Simulation summary

Calculations on Hf6FeCo (Amm2) with DFT (r2SCAN) yield a largest spin magnetic moment in an atom-centered sphere of 1.59 Bohr magnetons.
With DFT (r2SCAN), we obtain for Sc8RuCu2 (C2/m) a σ_abs/V for a small spherical nanoparticle in water at λ = 400–700 nm of 16 μm²/μm³ and a σ_abs/V for a small spherical nanoparticle in water at λ = 700–1350 nm of 5.2 μm²/μm³.
Calculations on holes in the valence band of hexagonal-diamond Ge with r2SCAN + SOC (remark: The undoped crystal's own electrons and holes change the coefficient by 10 μV/K or more up to 10¹⁹ per cm³ at 300 K, up to 10¹⁹ at 600 K and up to 10²⁰ at 900 K, and the second set's often at heavier doping and lower temperature too. Those values, of which some even have their sign reversed, hang on the gap, and on giving electrons and holes the same relaxation time. r2SCAN can close a real gap. HSE06 gives these bands a gap of 0.29 eV) yield a Seebeck coefficient S at T = 900 K and doping concentration 1e+18 cm⁻³ of -136 μV/K, a Seebeck coefficient S at T = 900 K and doping concentration 1e+19 cm⁻³ of -87 μV/K and a Seebeck coefficient S at T = 900 K and doping concentration 1e+20 cm⁻³ of 136 μV/K.
With DFT (r2SCAN), we obtain for FeIr4Al5 (P4/mmm) a B0 of 243 GPa.
Calculations on tetragonal Sr3FeSbO7 (No. 107) with r2SCAN+U yield a calculated band gap of 1.6 eV.
Calculations on C7H7NO3Te (P-1) with rVV10 yield an electron effective mass m* of 3.18 mₑ.
Measurements on Lu2Mn2O7 (Fd-3m) find a saturation moment per atom of 0.4727 μB (powder, 5 K, magnetization versus field). With r2SCAN+U, we obtain for Lu2Mn2O7 (Fd-3m) a net spin moment of 0.5 μB per atom.
Calculations on triclinic VBr3 (No. 2) with r2SCAN+U+rVV10 yield an opposite-spin valence band edge below the VBM of 0.67 eV and an absolute difference between majority- and minority-spin CBM energies of 1.20 eV.
Calculations on monoclinic K2MoI4O14 (No. 15) with hybrid DFT (HSE06) yield a calculated lowest direct bandgap of 4.45 eV, a calculated band gap including spin-orbit coupling of 4.33 eV and a calculated minimum direct band gap with spin-orbit coupling of 4.42 eV.
Calculations on Y3MnTe (P21/m) with r2SCAN+rVV10 yield an EFG tensor eigenvalue Vzz for Mn of -3.27 ×10²¹ V/m², a (Vxx − Vyy)/Vzz at the Mn site of 0.66, a Mn quadrupolar coupling constant CQ (absolute value) of 26.1 MHz, a highest-frequency Mn NQR line of 7.31 MHz, an EFG tensor eigenvalue Vzz for Te of -9.12 ×10²¹ V/m² and a (Vxx − Vyy)/Vzz at the Te site of 0.29.
Calculations on orthorhombic Cu3ScO6 (No. 65) with DFT (r2SCAN) yield an electron effective mass m* of 2.60 mₑ.
With r2SCAN+rVV10, we obtain for LaYGeSe (R3m) an E_form of -1.6 eV per atom.
Calculations on orthorhombic ScRhPtAu (No. 47) with PET-MAD-S 1.6 (machine-learned potential) yield an E_form of -0.9 eV per atom.
Calculations on NbNi2In (P4/mmm) with DFT (LDA) yield a V/N of 14 Å3/atom.
Calculations on monoclinic Ga2Al3BN2As4 (No. 8) with PET-MAD-S 1.6 (machine-learned potential) yield a V/N of 17 Å3/atom.
Calculations on the (30-31) face of hexagonal ZrFe3Si2 (No. 191) with DFT (r2SCAN) yield a surface formation energy of 2.3 J/m^2.
Calculations on VHfTaC3 (P-3m1) with DFT (LDA) yield a near-Fermi-level density of states (DOS, window half-width ≈ 0.4 eV) of 0.344 states/eV per atom.
With DFT (r2SCAN), we obtain for rhombohedral Sr3As2O8 (No. 166) a crystallographic density Dx of 4.964 g/cm3, a mean NN distance of 1.866 angstrom, a cell length a of 5.588 angstrom, a lattice parameter c of 20.06 angstrom and an average distance d_avg from As to the 4 nearest atoms of 1.689 angstrom.
Calculations on tetragonal MnPd3Ga2 (No. 123) with DFT (r2SCAN) yield a 3d orbital population per Mn atom (occupied states) of 5.4, a centroid of the occupied Mn 3d PDOS (EF = 0) of -3.67 eV, a 4d orbital population per Pd atom (occupied states) of 9.3, a centroid of the occupied Pd 4d PDOS (EF = 0) of -3.74 eV, a 4s orbital population per Ga atom (occupied states) of 1.1 and a centroid of the occupied Ga 4s PDOS (EF = 0) of -7.65 eV.
Calculations on tetragonal CuGa2AsS2 (No. 119) with HSE06+D3 yield a calculated band gap of 1.3 eV.
Calculations on rhombohedral Fr6PoO6 (No. 148) with r2SCAN + SOC yield a spin-orbit-induced spin splitting in the valence band of 0.00 meV, a spin-splitting parameter α of the valence band of 0.00 eV Å, a conduction-band spin splitting of 0.00 meV and a CB spin-splitting coefficient α of 0.00 eV Å.
Calculations on YMnInS3 (Pnma) with hybrid DFT (HSE06) yield a calculated band gap of 2.1 eV.
With DFT (r2SCAN), we obtain for hexagonal CaYPd4Sn2 (No. 187) (remark: metallic, and in good metals electrons carry most of the heat) a B/G of 2.29, a P-wave velocity VP of 4.21 km s⁻¹, a shear wave velocity of 2.21 km s⁻¹, an average sound speed v_avg of 2.47 km s⁻¹, a Debye temperature of 269 K and a κ_min of 0.64 W/(m K).
With r2SCAN+rVV10, we obtain for monoclinic TlTaOI4 (No. 5) an EFG tensor eigenvalue Vzz for O of -1.14 ×10²¹ V/m², a (Vxx − Vyy)/Vzz at the O site of 0.15, an O quadrupolar coupling constant CQ (absolute value) of 0.708 MHz and a highest-frequency O NQR line of 0.212 MHz.
Calculations on the (110) face of tetragonal NiPt4 (No. 87) (outermost layer half a layer of Ni, subsurface Pt) with DFT (r2SCAN) yield an outward displacement of the outermost Ni atoms relative to the slab centre of -0.31 angstrom.
Calculations on monoclinic CoAuF5 (No. 15) with r2SCAN+U yield an EFG tensor eigenvalue Vzz for Co of 9.11 ×10²¹ V/m², a (Vxx − Vyy)/Vzz at the Co site of 0.40, a Co quadrupolar coupling constant CQ (absolute value) of 92.5 MHz and a highest-frequency Co NQR line of 19.5 MHz.
Calculations on cubic Hg4Te3Se (No. 215) with DFT (r2SCAN) yield a net spin moment of 0.0 μB per atom.
With DFT (r2SCAN), we obtain for CuTa2O6 (P-1) a highest phonon frequency ω_max of 904 cm⁻¹, an ωLO,max at Γ of 904 cm⁻¹, a mean phonon frequency of 377 cm⁻¹, a ΘD from the first moment of the phonon DOS of 722 K, a width of the largest phonon bandgap of 17 cm⁻¹ and an energy of zero-point lattice vibrations of 70.0 meV/atom.
Calculations on the Mössbauer signal from 119Sn nuclei in orthorhombic SnAtCl (No. 62) with r2SCAN+rVV10 yield a Sn isomer shift relative to CaSnO3 or SnO2 of 3.83 mm/s, a Sn quadrupole splitting of 0.67 mm/s, an EFG tensor eigenvalue Vzz for Sn of -7.44 ×10²¹ V/m² and a (Vxx − Vyy)/Vzz at the Sn site of 0.72.
With DFT (r2SCAN), we obtain for orthorhombic Y5SbS4 (No. 71) a dNN(Y–S) of 2.75 angstrom and a dNN(Y–Sb) of 2.86 angstrom.
Calculations on a film of hexagonal Cr2AlC(0001) on C15 HfMo2(110) with r2SCAN+rVV10 yield a work per unit area to separate the interface into two free surfaces of 4.92 J/m^2, a shortest interatomic distance across the interface of 2.49 angstrom and a work function of Cr2AlC minus that of HfMo2 of 0.606 eV.
With DFT (r2SCAN), we obtain for AgCmS2 (P21/c) a Cm spin moment magnitude (with SOC) of 6.55 Bohr magnetons.